Simulation summary

Ba2SrO3 (Immm), F on O's site, site 4j at 0.5 0 0.15 by HSE (remark: further charges may be stable) → transition level above valence band (+1/0) 3.54 eV, transition level below conduction band (+1/0) 0.00 eV
ZnAg2SiO4 (Pc, monoclinic), -1.5% biaxial strain in the (001) plane by GGA-PBEsol → volume 13 Å³/atom [measured: unstrained ZnAg2SiO4 (Pc): volume 12.98 Å³/atom (diffraction)]
Pd2Rh3Nb3 (Immm, orthorhombic) by r²SCAN → elastic constant (C44) 102 GPa, elastic constant (C55) 109 GPa, elastic constant (C66) 119 GPa
KCu2S2O10H2 (C2/m, monoclinic) by HSE → calculated band gap 2.2 eV
bismuth manganese trioxide (C2/c, monoclinic) by r²SCAN+U → energy above hull 23 meV/atom, density 8.30 g/cm³, formation energy with spin-orbit coupling -1.594 eV/atom [measured: BiMnO3 (perovskite): density 8.43 g/cm³ (from unit-cell volume)]
InAlPAs (Cm) by r²SCAN → lattice constant a 17.86 Å, lattice constant b 4.079 Å, lattice constant c 8.191 Å, density 4.251 g/cm³, mean distance to the nearest neighbour 2.460 Å, β of the conventional cell 103.3 °
Al2Mn2Ca4O11 (Fmmm, orthorhombic) by r²SCAN+U → volume 11 Å³/atom
Ga3Ir4MnLa2 (P-4m2, tetragonal) by r²SCAN → formation energy -0.8 eV/atom
CrScSr2AsO3 (P4/nmm, tetragonal) by r²SCAN → magnetic moment 0.0 μB/atom
diopside (calcium magnesium disilicate), antisite silicon on the magnesium sublattice (SiMg) by r²SCAN with HSE06 band edges (remark: further charges may be stable) → zero phonon line (hole capture at charge 0) 5.06 eV, relaxation energy (hole capture at charge 0) 1.74 eV, mean phonon energy (hole capture at charge 0) 72 meV, lower bound on the Huang Rhys factor (hole capture at charge 0) 24.0, classical barrier to nonradiative capture (hole capture at charge 0) 1.59 eV, emission peak if radiative (hole capture at charge 0) 3.32 eV
MnZnF4 (P2_1/c, monoclinic) by r²SCAN+U → electron effective mass 0.50 m_e
Rb2PtS2(011) on top of As2Te3(201) by r²SCAN+rVV10 → work of separation 0.270 J/m², shortest distance across 3.41 Å, interface dipole -1.51 eV
ScDySb (P4/nmm, tetragonal) by r²SCAN+rVV10 → shear modulus 48.1 GPa, Young's modulus 119 GPa, Poisson ratio 0.24, density 7.23 g/cm³, hydrostatic bulk modulus 77.1 GPa, universal anisotropy index 0.40
FeBa3N3 (P6_3/m, hexagonal) by r²SCAN → magnetic moment 0.0 μB/atom
La2BaO4 (Fd-3m, cubic), barium vacancy (VBa) by r²SCAN with HSE06 band edges → transition level above valence band (+2/+1) 0.56 eV, transition level below conduction band (+2/+1) 4.28 eV, transition level above valence band (+1/0) 1.11 eV, transition level below conduction band (+1/0) 3.73 eV, transition level above valence band (-1/-2) 1.36 eV, transition level below conduction band (-1/-2) 3.47 eV
RuFeV14 (P4/mmm, tetragonal) by r²SCAN → Curie Weiss temperature -20 K